Calculated properties

With r2SCAN+U, we obtain for CsCuO2 (space group Cmcm, No. 63) an average volume per atom of 21.9 Å3/atom. Experiment gives it a volume of 21.59 Å³/atom (diffraction).
Calculations on ZrAuZn (space group P6_3/mmc, No. 194) with DFT (r2SCAN) yield an average volume per atom of 18.3 Å3/atom.
Calculations on NaCl-type MgSe with HSE06+D3 yield an average volume per atom of 19.4 Å3/atom.
Calculations on CS2 (space group Pa-3, No. 205) with SCAN+rVV10 yield an average volume per atom of 25.5 Å3/atom.
Calculations on Sc3NiAl2 (space group P4/mmm) with DFT (r2SCAN) yield an average volume per atom of 18.1 Å3/atom.
Calculations on MgYAgAu (space group I4/mmm, No. 139) with DFT (LDA) yield an average volume per atom of 19.5 Å3/atom.
Calculations on orthorhombic LiBH4 with DFT-PBEsol yield an average volume per atom of 8.4 Å3/atom.
Calculations on Zr2Co (space group I4/mcm, No. 140) with DFT (r2SCAN) yield an average volume per atom of 18.6 Å3/atom. When it is measured, the volume is 18.62 Å³/atom (diffraction).
Calculations on LaCuNb2O7Cl (space group P4/mmm, No. 123) with r2SCAN+U yield an average volume per atom of 14.7 Å3/atom.
With MACE-MPA-0 (machine-learned potential), we obtain for GaSbO4 (space group P2/c, No. 13) an average volume per atom of 11.0 Å3/atom.
Calculations on Sc5Pt4Sn (space group P4/mmm, No. 123) with DFT (r2SCAN) yield an average volume per atom of 18.9 Å3/atom.
Calculations on Li4PtTiO6 (space group C2, No. 5) with DFT (r2SCAN) yield an average volume per atom of 8.9 Å3/atom.
With r2SCAN+rVV10, we obtain for TaSe2 (space group P-1, No. 2) an average volume per atom of 22.2 Å3/atom. In experiments on TaSe2 (P63/mmc), the volume is 21.58 Å³/atom (diffraction).
With hybrid DFT (HSE06), we obtain for V2RuIrRh8 (space group C2/m, No. 12) an average volume per atom of 13.4 Å3/atom.
Calculations on ordered In0.75Al0.25P (space group P3m1, No. 156) with DFT (r2SCAN) yield an average volume per atom of 24.4 Å3/atom.
Calculations on GdYRu2Pd2 (space group Imm2, No. 44) (1 + 1 superlattice) with PET-OMat-S (machine-learned potential) yield an average volume per atom of 18.5 Å3/atom.